211 MAX phase Nb2AlC, uniaxially strained by +3.6% along [0001], zero transverse strain / LDA / calculated bandgap energy: 0.0 eV; vs measured: unstrained Nb2AlC (MAX phase, P63/mmc): band gap 0 eV (a metal, no gap)
rhombohedral bismuth triselenide [R-3m, #166] / PET-OMat-S+D3(BJ) (machine-learned potential) (remark: without LO-TO splitting) / highest phonon wavenumber at q = 0 (without LO–TO splitting): 178 1/cm; vs measured: highest zone-centre phonon 180 cm⁻¹ (bulk A1g(2) mode, cooled in He-flow cryostat, Raman scattering)
MgSnN2 [R-3m] / PBE / volumetric mass density: 6.15 g/cm3 / energy relative to the most stable decomposition products: 96 meV atom⁻¹ / E_coh: 4.04 eV atom⁻¹
GeZnO2 [P4mm] / rev-vdW-DF2 / calculated bandgap energy: 1.5 eV
rubidium peroxide (Rb2O2) [Immm, #71] / r2SCAN / mean atomic volume: 22 Å³/atom
ZrAsBr, freestanding sheet, double layer, interlayer rotation 180°, As at the Br top site / LDA / bilayer E_bind per unit area: 0.135 J m⁻²
PdFe2 [Immm] / vdW-DF2 (remark: doubtful: it relaxed to a cell whose proportions differ from the given one's by over 8%) / magnetic moment: 2.0 μB per atom
Mn4FeGeSb2 [C2221, #20] / r2SCAN / max. atomic moment: 3.88 μB / μ_0M: 1.50 T / magnitude of the spin polarisation of the Fermi-level density of states: 3 % / energy of the lowest non-ferromagnetic order relative to the ferromagnetic state: 17 meV per magnetic atom
Ti2Mo [P-3m1, #164] / PBEsol / volumetric mass density: 6.741 g/cm3 / mean nearest-neighbour (NN) spacing: 2.666 angstrom / lattice parameter a: 4.404 angstrom / unit-cell parameter c: 2.811 angstrom / mean distance d_avg of the 8 nearest atoms from the Ti site: 2.758 angstrom
zinc(II) sulfide (ZnS) [F-43m, #216], at the lattice parameters of ZnSe / B3LYP / calculated smallest direct gap: 2.860 eV; vs measured: unstrained ZnS (zincblende, F-43m): band gap 3.66 eV (300 K, direct)
CsKH6SnO6 [R3, #146] / MACE-MPA-0 (machine-learned potential) / ΔE_f: -1.5 eV atom⁻¹
Zr3SiN [Cmcm, #63] / r2SCAN / ΔE_f: -1.3 eV atom⁻¹
LuCo2B2 [I4/mmm, #139] / r2SCAN / total solar absorptance of a smooth, flat surface: 46 % / −ε′/ε″ (633 nm): 0.00 / power reflection coefficient at 633 nm: 49 %
K2Ca(CO3)2 [R-3m, #166] / r2SCAN / ΔE_f: -2.2 eV atom⁻¹
TaSiC2 [R-3m, #166] / PBEsol / bulk modulus K: 292 GPa
Rb2NbF6 [P-3m1] / r2SCAN / volumetric mass density: 4.15 g/cm3 / E_coh: 4.73 eV atom⁻¹
LiAg2Al [Fm-3m] / linear response in r2SCAN / electron-phonon coupling strength: 0.30
galena (lead sulphide), external pressure of 2 GPa / LDA / mean atomic volume: 24 Å³/atom; vs measured: PbS (Fm-3m) at ambient pressure: volume 26.15 Å³/atom (diffraction)
ordered W0.75Mo0.25Te2 [P-6m2, #187] / r2SCAN+D4 / ΔE_f: -0.1 eV atom⁻¹
LiNdSn2 [Cmcm, #63] / r2SCAN / ΔE_f: -0.6 eV atom⁻¹
LiTlO2 [R-3m, #166] / r2SCAN / volumetric mass density: 8.49 g/cm3 / energy relative to the most stable decomposition products: 38 meV atom⁻¹ / E_coh: 3.57 eV atom⁻¹
phosphorus pentabromide (PBr5) [P63/mmc, #194] / optB86b-vdW / volumetric mass density: 3.80 g/cm3 / energy relative to the most stable decomposition products: 139 meV atom⁻¹; vs measured: PBr5 (orthorhombic, Pbcm): density 3.46 g/cm³ (293 K)
barium cobalt orthosilicate (BaCoSiO4) [P63, #173] / r2SCAN+U / mean atomic volume: 15 Å³/atom
Ru2AlSi [P4/mmm, #123], (2,2) superlattice / PBEsol (remark: doubtful) / N(E) within ~0.4 eV of E_F: 0.425 states/eV per atom
ordered InSe0.75S0.25 [Cm, #8], freestanding sheet, 2 layers thick / PBE+D3(BJ) / cleavage energy E_cl: 0.3 J m⁻²
Hg2ZrF8 [I-42m, #121] / HSE06 / calculated bandgap energy: 4.5 eV
TlScTe2 [R-3m, #166], temperature: 600, bands: hse06, carriers: electrons, doping: 19 / phonons at Γ and the response to a field (r2SCAN+rVV10) / AMSET input static dielectric constant ε_0: 24.7 / effective polar phonon energy: 18 meV
WSiC2 [P-4m2] / PBE / N(E) within ~0.2 eV of E_F: 0.681 states/eV per atom / average Fermi velocity: 4.051 10⁵ m/s
Ca2AuN [Cmcm] / PBE / ΔE_f: -0.8 eV atom⁻¹
LaThSb2 [R-3m] / isotropic Eliashberg theory in PBEsol / isotropic Migdal–Eliashberg critical temperature: 0.0 K
indium vanadate (InVO4) [I41/a, #88] / HSE06 / calculated min. direct gap: 3.27 eV
UOI4 [I4/m, #87] / r2SCAN+rVV10 / magnetic moment: 0.0 μB per atom